Values from experiment

Ti2O3 (D5_1 type (corundum), R-3c, hexagonal axes, 30 atoms per cell) by measurement -> unit cell volume 310.7 Å³
Cs4BaP6O18 (P31c, Z = 2, diffraction) by measurement -> unit cell volume 1053 Å³
Ho (α, hcp, P63/mmc, 2 atoms per cell) by measurement -> unit cell volume 62.24 Å³
Si3Rh5 (Pbam, 16 atoms per cell, X-ray diffraction) by measurement -> unit cell volume 210.2 Å³
Rb2PuCl4O2 (C2/m, 18 atoms per cell, 100 K, diffraction) by measurement -> unit cell volume 470.2 Å³
AgMg (CsCl type (B2), Pm-3m, 2 atoms per cell) by measurement -> unit cell volume 35.51 Å³
Ni3N (P6322, 8 atoms per cell, powder X-ray diffraction) by measurement -> unit cell volume 79.05 Å³
Ti (α, hcp, P63/mmc, 2 atoms per cell, phase stable below 880 C) by measurement -> unit cell volume 35.57 Å³
La (fcc, Fm-3m, 4 atoms per cell) by measurement -> unit cell volume 148.9 Å³
NpPd3 (Pm-3m, 4 atoms per cell) by measurement -> unit cell volume 68.67 Å³
Ba2MgMoO6 (Fm-3m, 40 atoms per cell) by measurement -> unit cell volume 528.3 Å³
H7C6BrNCl (P-1, Z = 2, 293 K, diffraction) by measurement -> unit cell volume 394.3 Å³
Ag3AsS3 (R3c, hexagonal axes, Z = 6, 63 K, diffraction) by measurement -> unit cell volume 875.6 Å³
YAl2Si2 (P-3m1, 5 atoms per cell, powder, X-ray diffraction) by measurement -> unit cell volume 100.3 Å³
Dy3AlN (Pm-3m, 5 atoms per cell, X-ray powder diffraction) by measurement -> unit cell volume 107.2 Å³
CaAg (Cmcm, 8 atoms per cell, single crystal, single-crystal X-ray diffraction) by measurement -> unit cell volume 215.4 Å³
CuBr (F-43m, Z = 4, diffraction) by measurement -> unit cell volume 184.8 Å³
Y2O3 (bixbyite, Ia-3, Z = 16) by measurement -> unit cell volume 1193 Å³
LiZr2(PO4)3 (α, Nasicon type, R-3c, hexagonal axes, 108 atoms per cell, 873 K, neutron powder diffraction) by measurement -> unit cell volume 1516 Å³
HoNiC2 (Amm2, Z = 2, diffraction) by measurement -> unit cell volume 95.24 Å³
K2WO4 (hexagonal, P-3m1, Z = 2, high-temperature phase, above 435 C) by measurement -> unit cell volume 272.2 Å³
CHO2N (P-1, Z = 8, diffraction) by measurement -> unit cell volume 428.2 Å³
C17H19ClN2O3 (C2, Z = 2, 298 K, diffraction) by measurement -> unit cell volume 797.5 Å³
TiZnO3 (R3c, hexagonal axes, 30 atoms per cell, powder X-ray diffraction) by measurement -> unit cell volume 308.3 Å³